{"compound": "cadmium hexafluorozirconate", "space_group": "R-3", "method": "DFT (PBEsol)", "remark": "doubtful", "energy of formation [eV per atom]": -3.16}
{"compound": "Na2ZnPbSn4", "space_group": "Cc", "system": "temperature: 600, bands: hse06, carriers: holes, doping: 19", "method": "perturbation theory (r2SCAN)", "electronic permittivity, as AMSET was given it": 27.3}
{"compound": "CrFePt6", "space_group": "P4/mmm", "method": "r2SCAN meta-GGA", "shear modulus [GPa]": 93.9, "Young's modulus [GPa]": 249, "Poisson ratio": 0.33, "density [g/cm³]": 18, "hydrostatic bulk modulus [GPa]": 240, "universal anisotropy index": 0.24}
{"compound": "NaNbSe2", "space_group": "P6_3/mmc", "system": "at 300 K", "method": "r2SCAN meta-GGA", "median speed (heat carriers along the best direction) [km/s]": 2.0, "median lifetime (heat carriers along the best direction) [ps]": 13}
{"compound": "InAlN2", "space_group": "Pmc21", "system": "N vacancy, site 2a at 0 0.19 0.59", "method": "HSE06 hybrid DFT", "remark": "further charges may be stable", "transition level above valence band (+3/+1) [eV]": 0.37, "transition level below conduction band (+3/+1) [eV]": 2.14, "transition level above valence band (+1/0) [eV]": 2.48, "transition level below conduction band (+1/0) [eV]": 0.03}
{"compound": "Na3Ag3W2O6F6", "space_group": "R-3", "system": "nickel atom occupying a tungsten lattice site (Ni_W)", "method": "HSE06 hybrid DFT", "transition level above valence band (+1/0) [eV]": 0.44, "transition level below conduction band (+1/0) [eV]": 3.58, "transition level above valence band (0/-1) [eV]": 1.24, "transition level below conduction band (0/-1) [eV]": 2.78, "transition level above valence band (-1/-2) [eV]": 2.04, "transition level below conduction band (-1/-2) [eV]": 1.98}
{"compound": "BaAl2Te4", "space_group": "Cccm", "method": "MS0", "remark": "doubtful: it includes the strain energy of another functional's geometry", "energy of formation [eV per atom]": -1.02}
{"compound": "Na2CrSnI6", "space_group": "R3", "method": "PBEsol+DMFT", "calculated band gap [eV]": 0.33}
{"compound": "LaAgSbF", "space_group": "P4/nmm", "method": "r2SCAN shifted to the HSE06 gap", "refractive index at long wavelengths": 4.13, "electronic permittivity": 17.1, "refractive index at 589 nm": 4.42, "birefringence at long wavelengths": 1.021, "birefringence at 589 nm": 0.705, "onset of direct absorption at 1 per μm [eV]": 0.26}
{"compound": "Pd3Ni13", "space_group": "P-6m2", "system": "at 5 GPa", "method": "r2SCAN meta-GGA", "volume [Å³ per atom]": 11.2}
{"compound": "simple cubic antimony", "system": "(1 1 0) slab, Sb termination above Sb", "measured": "Sb (R-3m): work function = 4.63 eV", "method": "r2SCAN+rVV10", "work function [eV]": 4.47}
{"compound": "LaAgZn2Al", "space_group": "Imm2", "method": "r2SCAN meta-GGA", "states at the Fermi level [per eV per atom]": 0.54}
{"compound": "amorphous Ge40As22Se38", "method": "r2SCAN+rVV10", "remark": "a learned potential made the glass", "mean Born charge (As) [e]": -0.25, "mean Born charge (Ge) [e]": 1.88, "mean Born charge (Se) [e]": -1.83}
{"compound": "Th2AsTe", "space_group": "R-3m", "method": "linear response in PBEsol", "electron-phonon coupling λ": 0.32}
{"compound": "protactinium diphosphide", "space_group": "P4/nmm", "system": "(1 0 1) slab, P termination above P and Pa", "method": "r2SCAN meta-GGA", "work function [eV]": 4.69}
{"compound": "MgHg2Te3", "space_group": "Cc", "system": "(0 1 0) slab, MgHgTe2 termination above Hg2Te2", "method": "r2SCAN+rVV10", "surface energy [J/m²]": 0.36}
{"compound": "SrGa4", "space_group": "I4/mmm", "system": "(1 0 0) slab", "method": "r2SCAN meta-GGA", "work function [eV]": 3.75}
{"compound": "Rb2Se(111) contacted by Yb(111)", "method": "r2SCAN+rVV10 with HSE06 band edges", "remark": "this method failed a lab check: a barrier's change between two metals on one substrate", "electron barrier [eV]": -0.0566, "hole barrier [eV]": 2.69}
{"compound": "HfFe6Al6", "space_group": "Immm", "method": "r2SCAN meta-GGA", "nearest neighbours (Fe–Fe) [Å]": 2.46, "nearest neighbours (Fe–Al) [Å]": 2.51, "nearest neighbours (Hf–Al) [Å]": 2.84}
{"compound": "Fe6PtPdNi2", "space_group": "P4mm", "method": "HSE06 hybrid DFT", "net moment [μB per atom]": 2.15}
{"compound": "Ni2HfGa", "space_group": "Fm-3m", "method": "r2SCAN meta-GGA", "nearest neighbours (Ni–Ga) [Å]": 2.61, "nearest neighbours (Ni–Hf) [Å]": 2.61}
{"compound": "SrZrV2O8", "space_group": "P-3m1", "system": "conduction electrons", "method": "HSE06 with spin–orbit coupling", "Seebeck coefficient at 900 K (doping 1e+18 per cm³) [μV/K]": -747, "Seebeck coefficient at 900 K (doping 1e+19 per cm³) [μV/K]": -549, "Seebeck coefficient at 900 K (doping 1e+20 per cm³) [μV/K]": -352, "Seebeck coefficient at 900 K (doping 1e+21 per cm³) [μV/K]": -168}
{"compound": "chalcopyrite silver aluminum sulfide", "system": "+2.4% biaxial strain in the (110) plane", "measured": "unstrained AgAlS2 (I-42d): volume = 20.80 Å³/atom (diffraction)", "method": "HSE06 hybrid DFT", "volume [Å³ per atom]": 21.9}
{"compound": "hafnium(IV) nitride", "space_group": "C2/m", "system": "no spin", "method": "r2SCAN meta-GGA", "energy of formation [eV per atom]": -1.88}
{"compound": "CaRh2GaGe", "space_group": "I4mm", "method": "optB86b-vdW", "calculated band gap [eV]": 0.00}
{"compound": "PbFI", "system": "two-dimensional crystal, +1% uniaxial strain in its plane, at right angles to a shortest lattice vector", "method": "DFT (PBEsol)", "ionization potential [eV]": 6.52}
{"compound": "orthorhombic TiNiSi", "space_group": "Pnma", "system": "-2% uniaxial strain along [100]", "method": "OFR2", "calculated band gap [eV]": 0.00}
{"compound": "MgRuSn", "space_group": "Fdd2", "method": "r2SCAN meta-GGA", "interband ε2 (3 eV)": 15, "interband ε2 (5 eV)": 12}
{"compound": "Nb5Mo4Al", "space_group": "P4/mmm", "system": "(110) surface, 9.1 Å film", "method": "r2SCAN meta-GGA", "work function [eV]": 4.60}
{"compound": "alpha-quartz silica", "space_group": "P3_221", "measured": "exciton binding energy = 0.6 eV (α-quartz, single crystal, approximate, absorption edge minus first exciton peak), refractive index = 1.54 (quartz, rounded)", "method": "HSE06+BSE", "binding energy of the lowest direct exciton [eV]": 1.240, "refractive index at 589 nm with excitons": 1.596}
{"compound": "BaCu2S3", "space_group": "Immm", "method": "HSE06 hybrid DFT", "calculated band gap [eV]": 0.00}
{"compound": "AcScGeO5", "space_group": "C2/c", "method": "HSE06 hybrid DFT", "calculated band gap [eV]": 5.34}